DFT results

crystal; space group; system; method; result; experimental value
RbNa3GeO3; #4; -; HSE; calculated band gap E_g 2.5 eV; -
rock-salt BaS; Fm-3m; +1% biaxial strain in the (001) plane; r²SCAN; volume per atom 34 Å³ per atom; unstrained BaS (Fm-3m): volume 32.58 Å³/atom (diffraction)
SbBO3; #146; -; GGA-PBE; volume per atom 34 Å³ per atom; -
SrMgAsF; #129; -; r²SCAN; calculated band gap E_g 1.9 eV; -
Eu2SBr2; P-3m1; -; r2SCAN+rVV10; calculated direct band gap 0.20 eV; -
CdPbSe2; #115; -; GGA-PBEsol; average electron effective mass 0.29 m0; -
Cs2LiCo(CN)6; #225; spin-restricted; r2SCAN+rVV10; volume per atom 17 Å³ per atom; -
Cl2·H2O; P21; -; r2SCAN+D4; ΔH_f -0.7 eV atom⁻¹; -
SiGe; #164; under biaxial strain of +1% in the (0001) plane; GGA-PBEsol; volume per atom 22 Å³ per atom; -
ZrVC2; P4/mmm; on the lattice of TiVC2; LDA; "density of electronic states g(E) within roughly 0.2 eV on either side of the Fermi level 0.363 states/eV per atom; mean Fermi velocity ⟨v_F⟩ 4.764 10⁵ m/s"; -
LiBaAs; #194; -; PET-OMAD-S (machine-learned potential); "polycrystalline shear modulus in the Voigt-Reuss-Hill approximation 25.93 GPa; Hill Young's modulus E_H 62.89 GPa; elastic modulus C11 73.84 GPa; elastic modulus C12 15.56 GPa; elastic modulus C13 24.34 GPa; elastic modulus C33 53.61 GPa"; -
ZrTiCr2Ge2; #189; double counting: fixed, kelvin: 600; PBEsol+DMFT at 600 K with a fixed double counting; share of the density of states projected onto magnetic ions at the poorer gap edge in dynamical mean-field theory (0 if there is no gap or a wide band sets it) 0.0 %; -
RbAuTe; Pmma; temperature: 600, doping: 20; r²SCAN; "conductivity effective mass at an electron concentration of 10²⁰ cm⁻³ and 600 K 0.40 m0; complexity factor (n-type, 10²⁰ carriers/cm³, 600 K) 1.4; n-type PF_max (best axis, 600 K, τ = 10 fs) 21.9 μW/(cm K²); conductivity effective mass at a hole concentration of 10²⁰ cm⁻³ and 600 K 0.57 m0; Fermi surface complexity factor at 600 K for a hole concentration of 10²⁰ cm⁻³ 3.7; (S²σ)_max for hole doping along the highest-PF axis (CRTA, τ = 10 fs, T = 600 K) 70.8 μW/(cm K²)"; -
KO3Br; R3m; -; PET-OMAD-S (machine-learned potential); minimum optical phonon frequency ω_min at the Γ point (imaginary modes negative) 89.83 cm^-1; -
Zn3H2Cl4; #43; -; r²SCAN; "crystallographic density D_x 2.56 g/cc; cohesive energy E_c 2.48 eV atom⁻¹"; -
Rb2CuCoCl6; #123; -; r2SCAN+U+rVV10; "crystallographic density D_x 3.65 g/cc; Fermi-level density of states 0.135 per eV per atom"; -